Computed values

[r²SCAN] MgMn2FeC [P4/mmm]: formation enthalpy = 0.0 eV per atom
[r2SCAN+rVV10] monoclinic CuRh₂Te₄ [#12]: formation enthalpy = -0.4 eV per atom
[r²SCAN] Zr2RhZn [Fm-3m]: formation enthalpy = -0.5 eV per atom
[r²SCAN] CoRh12Pt3 [P4/mmm]: formation enthalpy = 0.0 eV per atom
[r2SCAN+D3(BJ)-ATM] monoclinic In₃GaAsSb₃ [#6]: formation enthalpy = -0.2 eV per atom
[r²SCAN] tetragonal Ti₃RhZn₂ [#99]: formation enthalpy = -0.4 eV per atom
[r²SCAN] SrMg3Cu [Pm-3m]: formation enthalpy = 0.0 eV per atom
[r²SCAN] rhombohedral Sr₂CaV₂O₈ [#166]: formation enthalpy = -3.1 eV per atom
[SevenNet-l3i5 (machine-learned potential)] monoclinic Pb₄Cd₃TeS₂Se₄ [#8]: formation enthalpy = -0.5 eV per atom
[GGA-PBE] cubic HfMo₂ [#227]: formation enthalpy = -0.2 eV per atom [experiment: formation enthalpy = -19.2 kJ/mol (powder, high-temperature direct synthesis calorimetry)]
[GGA-PBEsol] tetragonal Ta₂Pd₂AlIn [#115]: formation enthalpy = -0.2 eV per atom
[HSE] tetragonal BeMnAl₂O₆ [#141]: formation enthalpy = -2.6 eV per atom
[r²SCAN] trigonal Hf₂Ta₂C₂AsP [#156]: formation enthalpy = -1.0 eV per atom
[r²SCAN] hexagonal SrCaNCl [#187]: formation enthalpy = -1.7 eV per atom
[DFT-LDA] InAl3P2As2 [Cm]: formation enthalpy = -0.5 eV per atom
[r2SCAN+rVV10] monoclinic Tl₂HfSe₃ [#11]: formation enthalpy = -1.0 eV per atom
[r²SCAN] LaY3S4 [Cmmm]: formation enthalpy = -2.3 eV per atom
[r²SCAN] tetragonal VZnCd₂ [#123] (remark: doubtful: it includes the strain energy of another functional's geometry): formation enthalpy = 0.2 eV per atom
[r²SCAN] tetragonal YRhIrGe₂ [#119]: formation enthalpy = -0.9 eV per atom
[PET-OMat-S+D3(BJ) (machine-learned potential)] trigonal Cd₃HgSTe₃ [#156]: formation enthalpy = -0.3 eV per atom
[r2SCAN+rVV10] triclinic C₁₅H₁₆ClN₃O₄ [#2]: formation enthalpy = -0.1 eV per atom
[r2SCAN+rVV10] Ag3TaTe2Se2 [Cmm2]: formation enthalpy = -0.3 eV per atom
[r²SCAN] L10 MnRh: formation enthalpy = -0.4 eV per atom
[r²SCAN] Sr3TaO5 [Immm]: formation enthalpy = -3.0 eV per atom
[r²SCAN] Ag3In2GaO6 [C2/m]: formation enthalpy = -1.3 eV per atom
[BLYP] tetragonal Y₅LiIn₄ [#123] (remark: doubtful: it includes the strain energy of another functional's geometry): formation enthalpy = -0.3 eV per atom
[r²SCAN] tetragonal Hf₅Co₄Pt [#123]: formation enthalpy = -0.5 eV per atom
[r²SCAN] monoclinic NiZn [#12]: formation enthalpy = -0.2 eV per atom
[r²SCAN] orthorhombic Ni₂Pt₂Al₅Si₃ [#42]: formation enthalpy = -0.7 eV per atom
[HSE] hexagonal Hf₂Ta₂AlC₃ [#194]: formation enthalpy = -0.9 eV per atom
[RPBE] orthorhombic PrPt [#62]: formation enthalpy = -1.1 eV per atom [experiment: PrPt (Cmcm): formation enthalpy = -206.9 kJ/mol (298 K, high temperature calorimetry)]
[HSE] CuBO2 [I-42d]: formation enthalpy = -1.6 eV per atom